As measured, MoLa2O6 (I-42m) has a volume of 14.85 Å³/atom (diffraction). At the r2SCAN level, MoLa2O6 in I4_1/acd, #142 shows a V/N of 15.0 Å3/atom.
According to an optimally tuned hybrid, Na4SiO4 (sodium orthosilicate) in P-1, #2 has a computed bandgap of 7.12 eV.
According to PBE, B6N3As2P in P31m, #157 has a bulk modulus of 191 GPa.
At the r2SCAN+D4 level, ThTe2I2 in C2/m, #12 shows a mass per unit volume of 6.00 g/cm³ and an energy relative to competing phases of -14 meV per atom.
According to r2SCAN, chalcopyrite Ga0.5Al0.5As has a computed bandgap of 1.80 eV.
At the optB86b-vdW level, WI2F6 in Fmm2, #42 shows a V/N of 21.6 Å3/atom.
At the r2SCAN level, PdRhP3Se in Pc, #7 shows a computed lowest direct bandgap of 0.78 eV.
At the r2SCAN+rVV10 level, NaFeS2 in R-3m shows a mass per unit volume of 3.29 g/cm³, an energy relative to competing phases of 77 meV per atom and a cohesive energy E_c of 3.89 eV per atom.